Crystal	Space group	System	Functional	Remark	Result	experiment
YRuSiH	P4/nmm	-	r2SCAN meta-GGA	-	density 6.09 g/cm³; energy above competing phases 59 meV/atom; cohesive energy 5.20 eV/atom; states at Fermi level 0.40 per eV per atom	-
CsS3	P-1	-	r2SCAN+rVV10	-	density 3.15 g/cm³; energy above competing phases -6 meV/atom; cohesive energy 3.19 eV/atom	density 3.076 g/cm³ (triclinic)
YScGaN3	P3m1	-1.5% equibiaxial strain in (0001)	DFT-LDA	-	hole mass (harmonic mean over directions) 0.593 m_e	-
YNiP	P63/mmc	-	GGA-PBE	-	net moment 0.00 μB/atom	-
CuBr	P4/nmm	-	r2SCAN meta-GGA	-	static permittivity 9.5	CuBr (sphalerite, F-43m): static permittivity 7.9
face-centered tetragonal In	-	+1.5% equibiaxial strain in (001)	GGA-PBEsol	-	phonon-limited resistivity at 300 K 8.8 μΩ cm	unstrained In (body-centered tetragonal, I4/mmm): resistivity 8 μΩ cm (273 K)
CsMn2SbS	I4mm	-	PBE, unrelaxed	-	mean altermagnetic splitting in PBE 0.202 eV; largest altermagnetic splitting in PBE 0.57 eV; largest site moment in PBE 3.62 μB	-
AlB2-type HfB2	P6/mmm	-	GGA-PBEsol	-	density of states within about 0.2 eV of the Fermi level 0.099 states/eV per atom; Drude plasma energy (mean over directions) 4.701 eV; Drude plasma energy (in the basal plane) 4.789 eV; Drude plasma energy (along c) 4.519 eV; resistivity times mean free path, ρλ (mean over directions) 21.93 10⁻¹⁶ Ω m²; resistivity times mean free path, ρλ (in the basal plane) 21.00 10⁻¹⁶ Ω m²	-
SrPdGe3	I4mm	-	PBEsol with the coupling to phonons	-	Sommerfeld coefficient γ 5.52 mJ/(mol K²)	-
1T-MnO2	P-3m1	-	r2SCAN meta-GGA	-	volume 11.0 Å³/atom	MnO2 (P42/mnm): volume 9.21 Å³/atom (diffraction)
Be(NH2)2	Ibam	-	r2SCAN+D3	-	computed band gap 3.74 eV	-
Mn2Fe6C	Fm-3m	-	r2SCAN meta-GGA	-	largest atomic moment 3.93 μB; magnetisation 0.27 T; size of the spin polarisation at Fermi level 48 %; lead of parallel spins over the best other order -16 meV per magnetic atom	-
LaCeCl6	P-6	-	GGA-PBE	-	largest spin moment on one atom 0.981 μB	-
Sr3SnTe4	I4/mmm	gap: HSE06, wavelength: 589, thickness: 500	r2SCAN meta-GGA	-	computed Kane energy of the transition across the least direct gap 3.52 eV	-
MgPtCd2	Fm-3m	-	r2SCAN meta-GGA	-	density 10.23 g/cm³; energy above competing phases 108 meV/atom; cohesive energy 2.73 eV/atom; states at Fermi level 0.28 per eV per atom	-
Ba2P2Se6	P21/c	-	r2SCAN+rVV10	-	largest Brillouin figure n⁷p²/ρv 2419.5 10⁻⁹ m² s/kg; change of the mean refractive index with pressure 56.87 10⁻³ per GPa; largest stress-optic coefficient 39.66 per TPa; largest acousto-optic figure of merit for longitudinal sound 152.6 10⁻¹⁵ s³/kg	-
GdBiI6	P-31c	-	r2SCAN+rVV10	-	volume 43.0 Å³/atom	-
β-Sn	I41/amd	-	GFN1-xTB (tight binding)	-	volume 22.2 Å³/atom	volume 27.06 Å³/atom (298 K, diffraction)
LaAgSb2	P4/nmm	-	r2SCAN meta-GGA	-	energy of formation -0.85 eV/atom	-
AgTaO3	P4/mbm	-	HSE06 hybrid DFT	-	computed least direct gap 3.33 eV; density 9.17 g/cm³; energy above competing phases 11 meV/atom	AgTaO3 (perovskite type): density 9.244 g/cm³ (X-ray cell volume)
Co3Pt	P63/mmc	-	r2SCAN meta-GGA	-	largest atomic moment 2.09 μB; magnetisation 1.47 T; size of the spin polarisation at Fermi level 58 %; lead of parallel spins over the best other order 148 meV per magnetic atom	Co3Pt (hexagonal, P63/mmc): saturation magnetisation 1.4 T
zinc blende SiGe	-	-	GFN1-xTB (tight binding)	-	volume 23.1 Å³/atom	-
Nb3SeBr7	P3m1	-	HSE06 hybrid DFT	-	computed band gap 1.55 eV	-
low quartz (SiO2)	-	-	GGA-PBEsol	-	lattice constant a 4.947 Å; lattice constant c 5.440 Å; density 2.595 g/cm³; mean distance to the nearest neighbour 1.621 Å	a = 4.913 Å (low quartz (α-quartz)), density 2.65 g/cm³ (β-quartz (low-temperature, trigonal), 298 K)
Ta	Im-3m	+0.5% biaxial strain in the (001) plane	r2SCAN meta-GGA	-	resistivity times mean free path, ρλ (in the basal plane) 4.398 10⁻¹⁶ Ω m²; resistivity times mean free path, ρλ (along c) 4.259 10⁻¹⁶ Ω m²; energy relative to the unstrained cell 0.766 meV/atom; mean in-plane stress, positive in tension 1.300 GPa	-
HfNi2Si2	I4/mmm	-	r2SCAN meta-GGA	-	width of the hyperbolic range of photon energy 0.00 eV; chroma C* 4; lightness L* 72; redness a* -1; yellowness b* 4; least plasma energy over polarisations 4.78 eV	-
cooperite (PtS)	-	-	optB88-vdW	-	volume 19.1 Å³/atom	volume 18.36 Å³/atom (diffraction)
Zr3As2	Pnma	-	r2SCAN meta-GGA	-	energy of formation -1.20 eV/atom	-
Hg3B2F7	R-3m	-	r2SCAN+rVV10	-	density 6.77 g/cm³; energy above competing phases 94 meV/atom; cohesive energy 3.94 eV/atom; states at Fermi level 0.28 per eV per atom	-
TiHfCN	P3m1	-	r2SCAN meta-GGA	without LO-TO splitting	top optical phonon 725 cm-1	-
tetragonal PdS	-	-	r2SCAN+rVV10	-	static permittivity 20.7	-
MgTe	Cmc21	-	GGA-PBE	-	volume 34.4 Å³/atom	MgTe (P63mc): volume 32.42 Å³/atom (diffraction)